Simulation summary

Task: estimate the DFT-r2SCAN result for orthorhombic Ba2In2O5.
Answer: calculated bandgap energy 1.40 eV
In the lab, Ba2In2O5 (Ima2) shows an optical gap of 2.94 eV (at an unstated temperature, by diffuse reflectance spectroscopy, on a polycrystal).

Q: What does DFT-r2SCAN give for La2Ag3Sn6 (space group Cmcm)?
A: The calculated bandgap energy is 0.00 eV.

Task: estimate the DFT-r2SCAN result for NpP (space group Pm-3m).
Answer: calculated bandgap energy 0.00 eV

Task: estimate the r²SCAN+rVV10 result for Mn5CP2 (space group Pbam).
Answer: calculated bandgap energy 0.00 eV

Task: estimate the DFT-HSE06 result for Pb2BiAsTe2 (space group C2/c).
Answer: calculated bandgap energy 0.00 eV

Task: estimate the DFT-r2SCAN result for Fe14AlGe (space group Cmmm).
Answer: calculated bandgap energy 0.00 eV

Q: What does SCAN0 give for beta-GaSe (space group P63/mmc) (-2% uniaxial strain along [11-20])?
A: The calculated bandgap energy is 2.92 eV.
When unstrained GaSe (P63/mmc) is measured, the band gap is 2.0 eV.

Task: estimate the r²SCAN-L result for CsNaZnO2 (space group C2/c).
Answer: calculated bandgap energy 2.53 eV

Task: estimate the evGW0@r²SCAN result for 2H-YCuO2 (space group P63/mmc) (under biaxial strain of -4.5% in the (0001) plane).
Answer: calculated bandgap energy 4.05 eV
When unstrained YCuO2 (phase not stated) is measured, the optical gap is 3.5 eV.

Task: estimate the r²SCAN+rVV10 result for HgIn2Te4 (space group P212121).
Answer: calculated bandgap energy 0.79 eV
Measurements on HgIn2Te4 (defect chalcopyrite, I-4) find a band gap of 0.86 eV (298 K, structure assignment uncertain).

Q: What does DFT-HSE06 give for RbHPO3F (space group P21/c)?
A: The calculated bandgap energy is 7.15 eV.

Task: estimate the DFT-HSE06 result for NaAgPuSe3 (space group Cmcm).
Answer: calculated bandgap energy 0.87 eV

Q: What does DFT-HSE06 give for SrLaInSiO6 (space group R3)?
A: The calculated bandgap energy is 5.02 eV.

Task: estimate the DFT-HSE06 result for BaCdNiF6 (space group P-31c).
Answer: calculated bandgap energy 5.55 eV

Q: What does rMS-RPBEl give for Ru3Ir2Cu2 (space group R-3m)?
A: The calculated bandgap energy is 0.00 eV.

Q: What does DFT-PBEsol give for Fr2GeCl4 (space group I4/mmm)?
A: The calculated bandgap energy is 1.46 eV.

Q: What does DFT-HSE06 give for Ba2SrWO6 (space group C2/m)?
A: The calculated bandgap energy is 4.32 eV.

Task: estimate the DFT-HSE06 result for IrIn2 (space group C2/m) (+3% biaxial strain in the (001) plane).
Answer: calculated bandgap energy 0.00 eV

Q: What does DFT-HSE06 give for Cs2Pd(NO2)2Cl2 (space group P-1)?
A: The calculated bandgap energy is 4.01 eV.

Q: What does HSE12s give for In2BN2P (space group Imm2)?
A: The calculated bandgap energy is 0.81 eV.

Q: What does DFT-HSE06 give for Cs2SrZnCl6 (space group Fm-3m)?
A: The calculated bandgap energy is 5.86 eV.

Task: estimate the DFT-r2SCAN result for LiEuErS3 (space group C2/m) (remark: 4f levels left out).
Answer: calculated bandgap energy 0.00 eV

Q: What does r²SCAN+rVV10 give for K2VS3 (space group P-1)?
A: The calculated bandgap energy is 0.90 eV.

Task: estimate the DFT-HSE06 result for WSi15N32 (space group R-3).
Answer: calculated bandgap energy 1.71 eV

Task: estimate the DFT-HSE06 result for K2AgAuS2 (space group C2/m).
Answer: calculated bandgap energy 3.06 eV

Q: What does DFT-r2SCAN give for ScTa6Sn6 (space group P6/mmm)?
A: The calculated bandgap energy is 0.00 eV.

Q: What does DFT-HSE06 give for YFeSbO6 (space group P312)?
A: The calculated bandgap energy is 1.74 eV.

Q: What does r²SCAN0 give for Cs3Nb2AsSe11 (space group Cc) (r2SCAN+rVV10 optimized structure)?
A: The calculated bandgap energy is 2.75 eV.

Q: What does DFT-HSE06 give for Rb2CuScCl6 (space group Fm-3m)?
A: The calculated bandgap energy is 3.70 eV.

Task: estimate the HISS result for a SrZnO2(10-10) slab (space group P3121) (11.4 Å thick layer).
Answer: calculated bandgap energy 4.11 eV
In the lab, SrZnO2 (Pnma) shows a band gap of 3.95 eV (nanostructure, optical absorption edge).

Q: What does DFT-HSE06 give for NaAgTlPO4 (space group I-4) (lattice parameters set to KNaTlPO4 values)?
A: The calculated bandgap energy is 3.84 eV.

Q: What does DFT-HSE06 give for PbTi8Ge15O48 (space group P1)?
A: The calculated bandgap energy is 4.36 eV.